## Cs2Pt3Po4 (Fmmm)
r²SCAN+rVV10 results
volume: 34.8 Å³ per atom

## cerussite (lead(II) carbonate)
r2SCAN results
remark: without LO-TO splitting
highest zone-center phonon frequency: 1493 cm⁻¹
experiment: highest zone-centre phonon 1477 cm⁻¹ (298 K, Raman spectroscopy)

## KAcSbH(001) surface (P4/nmm)
r²SCAN+rVV10 results
surface energy: 0.22 J/m²

## Cs2RbYF6 (Fm-3m)
HSE06 results
theoretical least direct gap: 8.32 eV
density: 4.00 g/cm³
energy above competing phases: 12 meV/atom

## TiSiO4 (titanium orthosilicate) (F-43m)
r2SCAN results
density: 1.89 g/cm³
energy above competing phases: 85 meV/atom
cohesive energy: 6.54 eV/atom

## wurtzite zinc monoselenide, pressure: 1 GPa
mBJ results
hole mass (harmonic mean over directions): 0.445 m_e
experiment: ZnSe (F-43m) at ambient pressure: hole mass 0.6 m_e (density-of-states)

## Ag2SrGeSe4 (I222)
PBE results
formation energy: -0.67 eV per atom

## NaLaMgH6 (P3m1)
HSE06 results
theoretical band gap: 3.70 eV